Formula; Space group; Case; Theory; Volume [A^3/atom]; measured
MnGaF5; Immm; -; r2SCAN+U; 13.1; -
tetragonal ZrIrAs; P4/nmm, #129; -; PET-OMat-S (machine-learned potential); 20.5; -
monoclinic Pt₂CuAgBi₄; P2/m, #10; -; DFT-PBEsol; 22.8; -
cubic RhNiCu₂; Fm-3m, #225; -; WC; 12.0; -
In2Ga4TeS3Se2; Cm; -; rev-vdW-DF2; 25.9; -
Sn4TiS4Se6; P3m1; +1.5% biaxial strain in the (0001) plane; rVV10; 25.3; -
orthorhombic CaAgVO₄; Pnma, #62; -; DFT-r2SCAN; 13.8; volume = 13.83 Å³/atom (diffraction)
monoclinic Hg₅ZnS₄TeSe; Pm, #6; at 1 GPa; DFT-PBEsol; 25.9; -
MgAlScCd; I4/mmm; -; DFT-PBEsol; 19.7; -
MgScCrS4; Imma; -; DFT-r2SCAN; 20.2; -
copper metaborate CuB₂O₄; -; -; DFT-PBE; 9.1; volume = 8.82 Å³/atom (diffraction)
tetragonal BaZrN₂; P4/nmm, #129; -; DFT-r2SCAN; 18.3; -